First-principles data

| crystal | symmetry | system | functional | remark | result | observed |
|---|---|---|---|---|---|---|
| orthorhombic PbPtO2 | Cmcm | - | r²SCAN with the gap of HSE06, with independent particles | - | imaginary refractive index k of the film at 248 nm 1.31; film refractive index at 248 nm 2.50 | - |
| orthorhombic Zr5Si2Bi2 | Cmce | - | DFT-r2SCAN | - | plasma energy 2.12 eV; Fermi-surface rms average of vF 2.34 ×10⁵ m/s; figure of merit ρ0λ 28.6 ×10⁻¹⁶ Ω m²; smallest principal plasma frequency 1.61 eV; largest principal value of ωp 2.41 eV; ρλ product along the best axis 23.1 ×10⁻¹⁶ Ω m² | - |
| Y3Ge4(001) [Cmcm]/MgSiN2(010) [Pna21] | - | - | r²SCAN+rVV10 | - | shortest nearest-neighbor distance across the interface 2.18 Å; interface dipole potential step ΔV -1.07 eV | - |
| tetragonal Y5Bi4Se | I4/m | - | r²SCAN+rVV10 | - | stiffness matrix element C11 141 GPa; stiffness matrix element C12 34.1 GPa; stiffness matrix element C13 18.0 GPa; stiffness matrix element C33 156 GPa; stiffness matrix element C44 26.7 GPa; stiffness matrix element C66 41.8 GPa | - |
| RbLa(NH2)4 | C2/c | - | DFT-r2SCAN | - | E_above_hull 0.0 meV atom⁻¹; E_coh per atom 3.61 eV per atom; ρ 2.67 g/cm^3 | - |
| HfPt3Zn2 | P-3m1 | - | DFT-r2SCAN | - | interband contribution to ε2 at 3 eV 9.4; interband contribution to ε2 at 5 eV 9.7 | - |
| rock salt InTe | - | - | MS2 | - | lattice parameter along the a axis 6.157 Å | a = 6.177 Å (298 K) |
| Na(100) [Im-3m]/NdTe(100) [Fm-3m] | - | - | r²SCAN+rVV10 | - | ideal work of separation (W_sep) 0.411 J m-2; shortest nearest-neighbor distance across the interface 3.05 Å; Φ(Na) − Φ(NdTe) -0.484 eV | - |
| NaCl-type ScS | - | - | DFT-PBEsol | - | electron-phonon-coupling-weighted log-average phonon energy 18.3 meV; intrinsic London penetration depth 38 nm; intrinsic coherence length ξ0 107 nm; relative width of the superconducting gap distribution on the Fermi surface 57 %; twice the first moment of the Eliashberg function α²F(ω) 326 meV² | - |
| monoclinic Ba3BiSb | P21/c | - | r²SCAN shifted to the HSE06 gap + SOC | - | refractive index at 25° from [001] at a wavelength of 589 nm 3.11; principal refractive index at 589 nm (35° from a) 3.20; nb(589 nm) 3.16 | - |
| orthorhombic Mg2OSe | Pmmn | Tm atom occupying a Mg lattice site, Wyckoff position 2a (0.25, 0.25, 0.17) | r²SCAN with HSE06 band edges | further charges may be stable; 4f levels left out | charge-state transition level (0/+) referenced to the VBM 2.95 eV; charge-state transition level (0/+) under the CBM 0.62 eV | - |
| monoclinic Ce2NbReN6 | P21/c | - | DFT-r2SCAN | - | interband contribution to ε2 at 3 eV 12; interband contribution to ε2 at 5 eV 7.6 | - |
| tetragonal Sr2CrZrO6 | I4/m | - | r²SCAN+U | - | maximum spin moment within an atomic sphere 1.66 μ_B | - |
| hexagonal NbCrGe | P-62m | dilute Au dopant | DFT-r2SCAN | it replaces Cr | solution energy E_sol at solute saturation 0.89 eV; ΔV 4.2 Å³ per solute atom | - |
| monoclinic Na3Ba2US6 | C2/m | - | r²SCAN+rVV10 | - | E_above_hull 34 meV atom⁻¹; E_coh per atom 4.54 eV per atom; ρ 4.05 g/cm^3; SOC-corrected formation energy -1.853 eV per atom | - |
| tetragonal Ca2LaY | P4mm | - | DFT-r2SCAN | - | incompressibility 23 GPa | - |
| amorphous C66B34 at 2.006 g/cm³ | - | - | r²SCAN+rVV10 | a learned potential made the glass; this method failed its lab check; its conductivities tend to be low | thermal conductivity (Allen-Feldman, 300 K) 1.64 W/(m·K); coefficient of thermal diffusivity at 300 K 0.882 mm²/s | - |
| tetragonal Fe3Co2 | I4/mmm | - | HISS | - | net spin moment 2.53 Bohr magnetons per atom | - |
| monoclinic SrCl2·2H2O | C2/c | electrons in the conduction band | HSE06 + SOC | - | highest power factor normalised by the relaxation time at 300 K 2.6 ×10¹⁰ W/(m K² s); highest power factor normalised by the relaxation time at 600 K 7.2 ×10¹⁰ W/(m K² s); highest power factor normalised by the relaxation time at 900 K 13 ×10¹⁰ W/(m K² s) | - |
| tetragonal LaIrIn2Te | P4/mmm | - | r²SCAN+rVV10 | - | DOS at EF with SOC 0.18 per eV per atom | - |
| non-crystalline Ta0.51Si0.35Hf0.14O2.255 | - | - | r²SCAN+rVV10 | a learned potential made the glass; the cells have voids | mean Born effective charge (BEC) on hafnium atoms 4.90 e; mean Born effective charge (BEC) on oxygen atoms -2.14 e; mean Born effective charge (BEC) on silicon atoms 3.79 e; mean Born effective charge (BEC) on tantalum atoms 5.49 e | - |
| MgZn4Se3Te2 | R3m | +1% biaxial strain in the (0001) plane | PET-OMat-S (machine-learned potential) | - | average volume per atom 27.2 Å^3/atom | - |
| monoclinic ordered TaZr0.5Ti0.5Si | C2/m | - | DFT-PBEsol | - | D(E) averaged from about 0.4 eV below to about 0.4 eV above EF 0.617 states/eV per atom; highest Gamma-point phonon wavenumber of the calculated cell 413.9 1/cm; mixing energy relative to TaTiSi and TaZrSi in the I4/mmm structure 1.013 meV atom⁻¹ | - |
| TaWMo2 | Imm2 | - | DFT-r2SCAN | - | average Bader charge of Ta 0.69 e; average Bader charge of W -0.34 e; average Bader charge of Mo -0.17 e | - |